Simulation summary

Formula  Space group  Case  Functional  Volume [Å³/atom]  observed
lithium aluminum ditelluride  Pna2₁, No. 33  -  r²SCAN+rVV10  29.8  -
tin tantalum sulfide Sn₂TaS₂  R3m, No. 160  -  DFT-PBE  22.8  -
Hf-Pd-Ga-Bi compound Hf₂Pd₂GaBi  P-4m2, No. 115  -  DFT-r2SCAN  20.7  -
cesium potassium bismuth fluoride Cs₂KBiF₆  I4/m, No. 87  -  DFT-r2SCAN  21.9  Cs2KBiF6 (Fm-3m): volume 21.83 Å³/atom (diffraction)
barium zinc sulfide BaZnS₂  Cmc2₁, No. 36  -  HSEsol  24.1  -
indium monochloride  Fm-3m, No. 225  -  DFT-r2SCAN  32.5  InCl (P213): volume 29.56 Å³/atom (diffraction)
CdNi2O3  P-3m1  -  r²SCAN+U  10.3  -
sodium yttrium copper phosphide NaYCu₂P₂  P-3m1, No. 164  -  DFT-r2SCAN  17.9  -
C  Fd-3m  -0.8% biaxial strain in the (001) plane  DFT-r2SCAN  5.6  unstrained C (Fd-3m): volume 5.67 Å³/atom (313 K, diffraction)
Ti₂CN  P4/mmm, No. 123  -  DFT-PBEsol  9.6  -
NaVO₂F₂  I4₁md, No. 109  -  r²SCAN+rVV10  11.2  NaVO2F2 (P21): volume 12.96 Å³/atom (diffraction)
CsCl-type MnHg  -  -  DFT-PBE  18.0  volume 18.21 Å³/atom (diffraction)
B2 IrAl  Pm-3m, No. 221  external pressure of 2.5 GPa  MS2  13.2  -
simple cubic elemental bismuth  Pm-3m, No. 221  -  PET-OMat-S (machine-learned potential)  35.3  Bi (R-3m): volume 34.99 Å³/atom (4 K, diffraction)
NaN3  R-3m  -  r²SCAN+rVV10  13.9  -
rhenium(VI) oxide  Pm-3m, No. 221  -  DFT-r2SCAN  13.2  -
hcp rhenium  P6₃/mmc, No. 194  -  DFT (LDA)  14.3  volume 14.71 Å³/atom (diffraction)
magnesium nickel zinc germanide MgNiZnGe  F-43m, No. 216  -  DFT-r2SCAN  14.2  -
SmRu₂SiP  I4mm, No. 107  -  DFT-PBE  16.6  -
gallium aluminum antimonide GaAlSb₂  P-4m2, No. 115  external pressure of 2 GPa  DFT-PBEsol  28.0  -
SrLaIr  F-43m  -  DFT-PBE  30.6  -
WO₃N  I4mm, No. 107  -  r²SCAN+D4  19.9  -
hafnium niobium carbide HfNb₂C  P6₃/mmc, No. 194  -  DFT (LDA)  15.6  -
Ti-Co-Al compound TiCo₂Al  P4/mmm, No. 123  -  PET-OMat-S (machine-learned potential)  12.5  -
barium scandium iridium oxide Ba₂ScIrO₆  Fm-3m, No. 225  -  DFT-PBE  13.8  -
neodymium thorium osmium silicide NdThOs₃Si₃  P4/nmm, No. 129  spin-unpolarized  DFT-r2SCAN  18.6  -
ThNiAsN  P4/nmm, No. 129  -  DFT-r2SCAN  17.2  -
thorium antimonide Th₅Sb₄  P6₃/mcm, No. 193  -  r²SCAN+rVV10  29.1  -
potassium cobalt selenide K₂CoSe₂  Immm, No. 71  -  DFT-PBEsol  25.1  -
Na2Ta2O5F2  Ima2  -  DFT-r2SCAN  13.3  -
Mn-Cu-Sn compound Mn₃Cu₃Sn₂  P-3m1, No. 164  periodic 2/2 multilayer  DFT-PBE  14.8  -
calcium copper silicide CaCuSi  P6₃/mmc, No. 194  -  DFT-r2SCAN  20.1  -